| crystal | symmetry | case | theory | remark | result | measured |
|---|---|---|---|---|---|---|
| FrBaSb | P4/nmm, tetragonal | - | r2SCAN+rVV10 | - | V/N 52 Å³/atom | - |
| Li₃RuO₃ | P1, triclinic | - | r2SCAN | - | density 4.66 g/cc; energy above the convex hull of competing phases 107 meV/atom; cohesive energy 4.44 eV/atom | - |
| RhCdZn | P4/mmm, tetragonal | - | r2SCAN | - | net magnetization 0.0 μB per atom | - |
| ordered W₀.₅Mo₀.₅Te | P6̄, hexagonal | - | r2SCAN+rVV10 | - | plasma frequency along the direction where it is highest 1.16 eV; plasma frequency ratio (largest/intermediate) 1.4 | - |
| Ag | Fm3̄m, cubic | - | r2SCAN | - | mean Fermi speed 14.68 10⁵ m/s; Drude plasma energy ħω_p averaged over directions 9.331 eV; mean ρ_0 × λ over crystal directions 8.523 10⁻¹⁶ Ω m² | plasma energy 9 eV |
| antiperovskite La3AlN | Pm-3m | - | r2SCAN | - | VRH Poisson's ratio 0.230; polycrystalline longitudinal sound velocity 4.756 km s⁻¹; polycrystalline shear wave velocity 2.816 km s⁻¹; Debye temperature from elastic constants 311.4 K | - |
| CoFeF₆ | R3̄, rhombohedral | - | PBE | - | V/N 14 Å³/atom | - |
| C54 TiGe₂(010) surface | - | - | r2SCAN | - | E_vac − E_F 4.6 eV | - |
| GaAlP2 | R3m | - | PBEsol | - | minimum optical phonon frequency ω_min at the Γ point (imaginary modes negative) 89.62 1/cm | - |
| PtNiGeSi | Pmn21 | +2.4% biaxial strain in the (100) plane, other dimensions held | LDA | doubtful: the k-mesh, or the interpolation on it, may be too coarse | density of states N(E) averaged over approximately E_F ± 0.2 eV 0.309 states/eV per atom | - |
| rock-salt CaTe | - | - | PBE | - | calculated band-gap energy 1.6 eV | optical gap 4.1 eV |
| PbBeF₄ | I4₁/a, tetragonal | - | r2SCAN | - | B_0 83 GPa; shear modulus G 14 GPa; E-modulus 38 GPa | - |
| Mg₃Fe₂H₁₄ | P4̄, tetragonal | NSP calculation | r2SCAN | - | density 2.30 g/cc; cohesive energy 2.61 eV/atom | - |
| AlSbO₄ | P4̄2₁m, tetragonal | - | the Bethe-Salpeter equation (on r2SCAN's bands) | - | Bethe-Salpeter binding energy E_b of the first singlet exciton 0.325 eV | - |
| TlLaS₂ | R3̄m, rhombohedral | - | r2SCAN+rVV10 | - | V/N 29 Å³/atom | - |
| KBaNbO₄ | Cmc2₁, orthorhombic | - | r2SCAN | - | heat of formation -2.9 eV/atom | - |
| CaPO₃F | P2₁/m, monoclinic | - | r2SCAN | - | density 2.91 g/cc; energy above the convex hull of competing phases 47 meV/atom; cohesive energy 5.53 eV/atom | - |
| LiPt | P6̄m2, hexagonal | - | PBEsol | without LO-TO splitting | highest-frequency Γ mode without LO–TO splitting 436 1/cm | - |
| ordered BaHf₀.₅Zr₀.₅O₃ | P4/mmm, tetragonal | - | r2SCAN | without LO-TO splitting | highest-frequency Γ mode without LO–TO splitting 777 1/cm | - |
| Ti₂Sb | I4/mmm, tetragonal | - | r2SCAN | - | maximum magnetic moment on an individual atom 0.66 μB; magnetisation μ_0M 0.00 T; magnitude of the spin polarization at the Fermi level 0.0 %; energy gain of the FM state over the most stable alternative spin configuration -7 meV per magnetic atom | - |
| Cs4PbSBr4 | Pmm2 | - | r2SCAN+rVV10 | - | net magnetization 0.0 μB per atom | - |
| Zn₃PI₃ | Pm, monoclinic | - | r2SCAN+rVV10 | - | V/N 29 Å³/atom | - |
| AlB2-type TiB₂ | P6/mmm, hexagonal | at 2.5 gigapascals | PBEsol | - | change in cell volume -0.933 % | - |
| Sr2PbO3 | P-3m1 | - | r2SCAN | - | V/N 17 Å³/atom | - |
| CdThSe₃ | Cmcm, orthorhombic | - | r2SCAN, of the electrons alone | - | refractive index 2.982; refractive index anisotropy (Δn) 0.150 | - |
| anorpiment (As₂S₃) | - | - | r2SCAN+D4 | - | calculated ΔE (lowest direct gap − fundamental gap, free-standing 1L) 0.03 eV; monolayer ionization potential 5.93 eV; vacuum level difference across the freestanding monolayer 0.03 eV; calculated band gap increase from bulk to freestanding monolayer 0.49 eV; isolated-layer net areal moment density m/A 0 μB per nm² | - |
| Al3PN2 | Cmc21 | - | PET-OMat-S (machine-learned potential) | - | orientation-averaged phonon thermal conductivity at 300 K 57.96 W m⁻¹ K⁻¹; isotopically pure lattice thermal conductivity κ_pure at 300 K, averaged over x, y and z 57.98 W m⁻¹ K⁻¹ | - |
| LaIrP | I4₁md, tetragonal | - | r2SCAN | - | density 9.71 g/cc; cohesive energy 6.14 eV/atom; D(E_F) 0.53 per eV per atom | - |
| HfNiGe | F4̄3m, cubic | (001) biaxial strain, ε = -2.4% | WC | - | m_e* 0.65 m₀ | - |
| TaWMoP₃ | P6̄, hexagonal | - | PBEsol | - | minimum optical phonon frequency ω_min at the Γ point (imaginary modes negative) 146.8 1/cm; phonon-limited basal-plane resistivity at 300 K 20.99 μΩ·cm; ρ_ph(300 K) along c 14.24 μΩ·cm; λ_e-ph 0.232; electronic mean free path at T = 300 K 11.56 nm | - |
| NaVWO₆ | P1̄, triclinic | - | HSE06 | - | calculated minimum direct band gap 4.44 eV | - |
| KNa2Li(SO4)2 | P-3 | - | r2SCAN | - | heat of formation -2.0 eV/atom | - |